First-principles data

With DFT-r2SCAN, we obtain for rocksalt yttrium monoarsenide ((001) biaxial strain, ε = -1.5%) a V/N of 24.1 Å³/atom. Experimentally, unstrained YAs (Fm-3m) has a volume of 24.21 Å³/atom (diffraction). With DFT-r2SCAN, we obtain for Mn4PdZn in P4/mmm, No. 123 a heat of formation of -0.25 eV per atom. With DFT-r2SCAN, we obtain for Be7NbO9F in P2, No. 3 a net spin moment of 0.00 Bohr magnetons per atom. Calculations on CaZnIn in P63/mmc, No. 194 with DFT-r2SCAN yield a net spin moment of 0.00 Bohr magnetons per atom. Calculations on Ga2AlP3 in I-4m2, No. 119 with DFT (LDA) yield a V/N of 20.1 Å³/atom. Calculations on La5Ga3 in I4/mcm, No. 140 with DFT-r2SCAN yield a net spin moment of 0.20 Bohr magnetons per atom. Calculations on CuAu-I GaAlAs2 (under uniaxial strain of +1.6% in the [001] direction) with DFT-PBEsol yield an isotropic aggregate VP of 5.259 km/s, a vt (polycrystal) of 3.030 km/s and a Debye temperature (elastic) of 352.7 K. Calculations on Li2AuIn in F-43m, No. 216 with PET-OMAD-S (machine-learned potential) yield a bulk modulus B0 of 61 GPa. Calculations on orthorhombic perovskite sodium trifluorozincate with DFT-r2SCAN yield a mass per unit volume of 4.18 g/cm3, a signed distance to the hull of all other phases (positive above) of -14 meV/atom and a cohesive energy Ec of 3.81 eV per atom. Calculations on KSrSn in P63/mmc with r2SCAN+rVV10 yield a heat of formation of -0.42 eV per atom. With r2SCAN+rVV10, we obtain for NeCs2PdBr6 in Fm-3m, No. 225 a heat of formation of -1.06 eV per atom. Calculations on HgAs2O6 in P-31m with DFT-r2SCAN yield a V/N of 11.5 Å³/atom. Experiment gives it a volume of 11.28 Å³/atom (293 K, diffraction). With rev-vdW-DF2, we obtain for a two-dimensional crystal of W2MoS3Se3 in Cm, No. 8 (2L) a cleavage energy Ecl of 0.38 J/m^2. Calculations on calcium chromate(VI) in I41/amd, No. 141 with r2SCANh yield a computed band-gap energy of 3.23 eV. With DFT-PBEsol, we obtain for AlBN2 in P-4m2, No. 115 (+2% (110) biaxial strain, out-of-plane dimension fixed) a mean NN distance of 1.716 Å, a shortest Al–neighbor distance in the first coordination shell of 1.868 Å and a maximum distance from Al to its first-shell neighbors of 1.868 Å. With DFT-r2SCAN, we obtain for PdGa5 in I4/mcm, No. 140 a heat of formation of -0.22 eV per atom. With MACE-MPA-0 (machine-learned potential), we obtain for Ti3InC in Pm-3m, No. 221 (cell parameters taken from Sc3InC) a bulk modulus B0 of 54 GPa. With r2SCAN with the coupling to phonons, we obtain for ZrTiNb4 in P-3m1 an electronic specific heat coefficient γ calculated with r2SCAN of 39.93 mJ/(mol K²). With r2SCAN+rVV10, we obtain for hexagonal lanthanum oxysulphide a mass per unit volume of 5.78 g/cm3, a signed distance to the hull of all other phases (positive above) of -117 meV/atom and a cohesive energy Ec of 6.95 eV per atom. As measured, La2O2S (P-3m1) has a density of 5.77 g/cm³. With DD-RSH-CAM with spin-orbit coupling, we obtain for cesium monosilicide in C2/c, No. 15 an offset of the lowest direct gap above the band gap calculated with DD-RSH-CAM of 0.01 eV. With r2SCAN+rVV10, we obtain for SbB5As4O20 in C2, No. 5 a net spin moment of 0.00 Bohr magnetons per atom. With PBE+D3(BJ), we obtain for a two-dimensional crystal of SnPtS2Se2 in Pm, No. 6 (3L) a cleavage energy Ecl of 0.49 J/m^2. Calculations on MgCu2SiSe4 in Pmn21, No. 31 (under uniaxial strain of -3% in the [100] direction) with DFT-PBEsol yield a computed minimum direct energy gap of 0.856 eV. With DFT-r2SCAN, we obtain for TaVO5 in Cc, No. 9 a net spin moment of 0.00 Bohr magnetons per atom.